Task: estimate the r²SCAN result for Mg5Ti (Pmma).
Answer: net moment 0.0 μB per atom

Q: What does GGA-PBEsol give for Gd3Sn7 (Cmmm)?
A: The net moment is 2.1 μB per atom.

Task: estimate the r²SCAN result for MnNiSi (P21/m).
Answer: net moment 1.1 μB per atom
Experiment gives MnNiSi (Pnma) a saturation moment per atom of 0.8733 μB (saturation magnetization).

Task: estimate the r2SCAN+rVV10 result for NaSnS2 (R-3m).
Answer: net moment 0.0 μB per atom

Q: What does r²SCAN give for Li4Ce3PaSe8 (R-3m)?
A: The net moment is 0.3 μB per atom.

Task: estimate the r2SCAN+rVV10 result for ordered Cs1.5Na0.5S (Ibam).
Answer: net moment 0.0 μB per atom

Task: estimate the r2SCAN+U result for TiVO3 (R32).
Answer: net moment 0.0 μB per atom

Task: estimate the HSE result for TiCr2Pd9 (P4/mmm).
Answer: net moment 0.6 μB per atom

Task: estimate the r²SCAN result for Ni4Rh (I4/m).
Answer: net moment 0.8 μB per atom

Q: What does r²SCAN give for TiMnGe (P-62m)?
A: The net moment is 0.9 μB per atom.

Task: estimate the r²SCAN result for MnHfF6 (P-1).
Answer: net moment 0.0 μB per atom

Q: What does HSE give for ScNbO4 (I-4m2)?
A: The net moment is 0.0 μB per atom.

Q: What does r2SCAN+D4 give for GeTe (Cmcm)?
A: The net moment is 0.0 μB per atom.

Q: What does r2SCAN+U+rVV10 give for TlMn2InCl6 (C2/c)?
A: The net moment is 0.0 μB per atom.

Q: What does r²SCAN give for Ti3Mn (Fm-3m)?
A: The net moment is 0.3 μB per atom.

Task: estimate the r2SCAN+rVV10 result for C10H24CuN4O14 (P-1).
Answer: net moment 0.0 μB per atom